First-principles data

formula & space group & system & method & calculated E$_{g}$ [eV] & experimental value \\
\hline
triclinic Hg$_{2}$NiPdS$_{4}$ & P-1, No. 2 & - & r2SCAN+rVV10 & 0.76 & - \\
BiOBr2 & C2/m & - & HSE & 2.36 & - \\
monoclinic Na$_{2}$ThTe$_{3}$ & C2/m, No. 12 & - & HSE & 2.28 & - \\
trigonal ScRh$_{3}$Ir$_{2}$ & P-3m1, No. 164 & - & r²SCAN & 0.00 & - \\
BeIn2At4 & Fddd & - & HSE & 2.44 & - \\
trigonal PdGeTeO$_{6}$ & P312, No. 149 & - & HSE & 3.38 & - \\
monoclinic RbUO$_{3}$Cl & C2/m, No. 12 & - & HSE & 3.82 & - \\
cubic Lu$_{3}$BiN & Pm-3m, No. 221 & - & GGA-PBE & 0.00 & - \\
cubic SrF2 & Fm-3m & -1.5% biaxial strain in the (110) plane & GW (G0W0 from PBEsol) & 10.28 & - \\
zinc-blende ZnSe & - & - & HSEsol & 2.38 & band gap = 2.7 eV (zincblende, 298 K) \\
trigonal InGaSb$_{2}$ & P3m1, No. 156 & - & PW91 & 0.00 & Ga0.5In0.5Sb (alloy, F-43m): band gap = 0.34 eV \\
fluorite-type CoSi$_{2}$ & - & pressure: 5 GPa & GGA-PBEsol & 0.00 & - \\
hexagonal Na$_{2}$Cu$_{2}$MgTe$_{3}$ & P6$_{3}$mc, No. 186 & - & HSE & 1.72 & - \\
L11 AgSbTe$_{2}$ & - & - & HSE06+D3 & 0.00 & AgSbTe2 (alloy, Fm-3m): band gap = 0.3 eV (optical reflectance) \\
rhombohedral GaP & R-3m, No. 166 & +2% biaxial strain in (11-20), no Poisson relaxation & GGA-PBE & 0.67 & GaP (F-43m): band gap = 2.25 eV (p-type) \\
monoclinic Th$_{2}$ReTcAl$_{2}$ & Cm, No. 8 & - & r2SCAN+rVV10 & 0.00 & - \\